Formula  Space group  System  Method  Remark  Result  experiment
hexagonal lithium peroxide  #194  -1.5% uniaxial strain along [11-20]  DFT-r2SCAN  -  a 3.103 Å; unit-cell edge length c 7.591 Å; crystal density 2.430 g/cc; avg. NN distance rNN 1.779 Å; shortest O–neighbor distance in the first coordination shell 1.537 Å; longest O bond length in the first coordination shell 1.537 Å  unstrained LiO (P63/mmc): a = 3.142, c = 7.65 Å (experimental geometry quoted from Föppl), density 2.3 g/cm³
Mg5RhCu4  P4/mmm  -  DFT-r2SCAN  -  4d-projected local density of states at the Fermi level per eV per rhodium atom 0.36; 3d-projected local density of states at the Fermi level per eV per copper atom 0.055  -
Ag2TeSeS2  #9  -  DFT-r2SCAN  -  powder d_eff 71.0 pm/V; maximum SHG coefficient d for parallel pump and harmonic polarizations 141 pm/V; nonlinear optical Miller delta δM 0.106 pm/V  -
potassium dimolybdate (K2Mo2O7)  #2  -  PBE+D3  -  ΔHf -2.11 eV atom⁻¹  -
C17H10ClN3O2  #2  -  r2SCAN+rVV10  -  dNN(C–H) 1.08 Å; dNN(C–O) 1.21 Å; closest N–N contact distance 1.30 Å; closest C–C contact distance 1.36 Å; dNN(C–N) 1.36 Å; dNN(C–Cl) 1.74 Å  -
lead diselenite (PbSe2O5)  #14  -  DFT-r2SCAN  -  highest lattice vibrational frequency 876 cm⁻¹; highest LO phonon frequency at Γ 876 cm⁻¹; average phonon frequency ⟨ω⟩ 315 cm⁻¹; TD derived from the average phonon frequency 604 K; widest phononic band gap 124 cm⁻¹; ZPE 58.5 meV atom⁻¹  -
Ba2TiSnO6  Fm-3m  -  DFT-r2SCAN  -  crystal density 6.66 g/cc; formation energy ΔEcp relative to the most competing phases -2 meV atom⁻¹; E_coh per atom 5.84 eV atom⁻¹  -
AuNa2RbO2  #58  -  DFT-r2SCAN  -  Rb-site Vzz 8.02 ×10²¹ V/m²; rubidium electric field gradient (EFG) asymmetry parameter 0.28; magnitude of e²qQ/h at the Rb site 25.9 MHz; highest Rb NQR frequency 13.1 MHz; Na-site Vzz 2.77 ×10²¹ V/m²; sodium electric field gradient (EFG) asymmetry parameter 0.19  -
Al18Ni3Co5  #8  -  DFT-r2SCAN  -  N(EF) 0.19 per eV per atom  -
Ga2AuPdBa  #129  -  DFT-r2SCAN  -  optical dielectric constant (real part, 633 nm) -14; dielectric loss factor ε″ at 633 nm wavelength 15  -
Dion–Jacobson layered perovskite Nb2BiCsO7  -  -  DFT-r2SCAN  -  average LO phonon energy 61 meV  -
(100) Al3Ti2 surface  #139  5.6 Å film  DFT-r2SCAN  -  surface energy 1.56 J m⁻²  -
In3Pt2RhMg3  #189  -  DFT-r2SCAN  -  ρ × λ (worst axis) 17.9 ×10⁻¹⁶ Ω m²  -
Sn2Rh3  #164  -  DFT-r2SCAN  -  imaginary part of the dielectric constant due to interband transitions at 0.5 eV 43; imaginary part of the dielectric constant due to interband transitions at 0.75 eV 25; imaginary part of the dielectric constant due to interband transitions at 1 eV 24; imaginary part of the dielectric constant due to interband transitions at 1.25 eV 25; imaginary part of the dielectric constant due to interband transitions at 1.5 eV 24; imaginary part of the dielectric constant due to interband transitions at 2 eV 18  -
InAuY  #194  -  DFT-r2SCAN  -  ħω_p (intraband, unscreened) 5.70 eV; minimum principal-axis bare plasma energy ħω_p,min 5.05 eV; lowest bulk plasmon energy 12.45 eV; Q_LSP (−ε′/ε″) at 633 nm 0.31; solar absorptance at zero transmittance 36 %; light transmittance τv of a 10 nm layer 25 %  -
2H-CuGaO2  P63/mmc  neutral Ga-on-Cu antisite, 32-atom cell  DFT-PBEsol  -  calculated largest Eg near the Fermi energy 0.649 eV; calculated energy gap between occupied and unoccupied states 0.649 eV  undoped CuGaO2 (phase not stated): optical gap 3.6 eV (direct absorption edge, at F and L points)
W2NiMgO8  #1  -  DFT-HSE06  -  calculated band gap Eg 4.67 eV  -
LaAuZn2  Amm2  -  DFT-r2SCAN  -  average QTAIM charge of La 1.48 e; average QTAIM charge of Au -1.05 e; average QTAIM charge of Zn -0.22 e  -
Si3S7  P21/c  -  r2SCAN+rVV10  -  crystal density 2.15 g/cc; formation energy ΔEcp relative to the most competing phases 51 meV atom⁻¹; E_coh per atom 4.23 eV atom⁻¹  -
ScPd6Bi  P4/mmm  -  DFT-r2SCAN  -  imaginary part of the dielectric constant due to interband transitions at 3 eV 16; imaginary part of the dielectric constant due to interband transitions at 5 eV 7.3  -
ZnCu2AuY4  #166  -  DFT-r2SCAN  -  a 4.971 Å; unit-cell edge length c 24.51 Å  -
CsHS2O6F2  #15  -  DFT-r2SCAN  -  formation energy relative to the convex hull 0.0 meV atom⁻¹; E_coh per atom 4.01 eV atom⁻¹; crystal density 2.88 g/cc  -
wurtzite aluminum nitride  #186  B–C defect pair (BAl–CN)  DFT-HSE06  shallow levels aren't counted  lowest stable net charge -1 e  -
Ga4Zn3Sr2Ge  #115  -  DFT-r2SCAN  -  magnitude of e²qQ/h at the Ge site 35.9 MHz; highest Ge NQR frequency 5.99 MHz  -
Ta(110) in contact with N-terminated ε-Fe2N-type Ta2N(0001)  -  -  r2SCAN+rVV10  -  interfacial cleavage energy 5.19 J m⁻²; min(W_sep, 2γ_metal) 5.19 J m⁻²; equilibrium contact angle 35.4 °; metal–substrate distance 1.32 Å  -
Ga4Zn2La3  #12  -  DFT-r2SCAN  -  reflectance at 450 nm 47 %; reflectance at 550 nm 46 %; reflectance at 633 nm 46 %; reflectance at 650 nm 45 %  -
TaNb2B6  P6/mmm  -  DFT-r2SCAN  -  imaginary part of the dielectric constant due to interband transitions at 0.5 eV 57; imaginary part of the dielectric constant due to interband transitions at 0.75 eV 30; imaginary part of the dielectric constant due to interband transitions at 1 eV 24; imaginary part of the dielectric constant due to interband transitions at 1.25 eV 19; imaginary part of the dielectric constant due to interband transitions at 1.5 eV 17; imaginary part of the dielectric constant due to interband transitions at 2 eV 19  -
PdTe2  P-3m1  -  DFT (LDA)  -  cell volume per atom 23.5 A^3/atom  volume 23.90 Å³/atom (113 K, diffraction)
Nb2BiO6F  #74  -  DFT-r2SCAN  -  total magnetic moment per atom 0.00 μB/atom  -
Mg3CdO4  P3m1  on the lattice of Mg3ZnO4  HSEsol  -  calculated lowest direct bandgap 2.635 eV  -
Tl2FrF7  #65  -  DFT-r2SCAN  -  ΔHf -2.24 eV atom⁻¹  -
URb2CsF6  #146  -  r2SCAN+U  -  U-site μ_spin magnitude (incl. SOC) 2.36 Bohr magnetons; spin contribution to the total magnetic moment with SOC 2.90 μB per formula unit  -